Simulation summary

## TlOsS2O8 in #12
HSE results
calculated band-gap energy: 2.2 eV

## ScKGeS4 in #11
r2SCAN+rVV10 results
calculated band-gap energy: 1.9 eV

## Al2CuNi in #44
r²SCAN results
calculated band-gap energy: 0.0 eV

## InAl3Cu2Ag in #38
HSE results
calculated band-gap energy: 0.0 eV

## Ag2SO4 in I-42m
HSE results
calculated band-gap energy: 2.6 eV
experiment: Ag2SO4 (orthorhombic, Fddd): band gap 3.86 eV (powder, 300 K, UV-vis-NIR diffuse reflectance)

## EuC2 (europium dicarbide) in #139
HSE12 results
remark: doubtful
calculated band-gap energy: 0.8 eV

## Tl2HSBr in #11, [100] axis strained uniaxially by +1%
LDA results
calculated band-gap energy: 1.6 eV

## Al8NiZr2 in #123
optPBE-vdW results
calculated band-gap energy: 0.0 eV

## HfCeNa2Se4 in #10
HSE results
calculated band-gap energy: 0.0 eV

## Sn2SrTe3 in #164
r2SCAN+rVV10 results
calculated band-gap energy: 0.8 eV

## VSbO3 in #62
HSE results
calculated band-gap energy: 1.6 eV

## BeCd3Se4 in I-42m
GW (G₀W₀@HSE06) results
calculated band-gap energy: 2.4 eV

## ordered Mg0.75Cd0.25Se in #31
HSE results
calculated band-gap energy: 3.1 eV

## ZnPbTe2 in #156, atomically thin sheet, 1L nanosheet
evGW0@r2SCAN results
calculated band-gap energy: 2.6 eV

## Ti2ZrCa3O9 in #164
GW (G₀W₀@HSE06) results
calculated band-gap energy: 4.4 eV

## Se in Pm-3m, (111) surface, 16.1 Å film
vdW-DF3-opt1 results
calculated band-gap energy: 0.0 eV
experiment: bulk Se (P3121): band gap 1.79 eV

## Zr5Te4 in I4/m
r²SCAN results
calculated band-gap energy: 0.0 eV

## Rb2GeBr4 in #62
HSE results
calculated band-gap energy: 4.3 eV

## InTlFr2Cl6 in #225
HSE results
calculated band-gap energy: 3.6 eV

## Pu2CoBa3O9 in #164
HSE results
remark: HSE06's gap comes out well under the semilocal one, so its electrons may have settled in another state
calculated band-gap energy: 0.0 eV

## Al4CdO7 in #15
DD-r2SCANH with spin-orbit coupling results
calculated band-gap energy: 7.1 eV

## Ti4In2O9 in #2
HSE results
calculated band-gap energy: 1.7 eV

## LaGe3N5 in #19
r²SCAN results
calculated band-gap energy: 3.1 eV

## ZnN4H8Cl2 in #12
r2SCAN+rVV10 results
calculated band-gap energy: 5.2 eV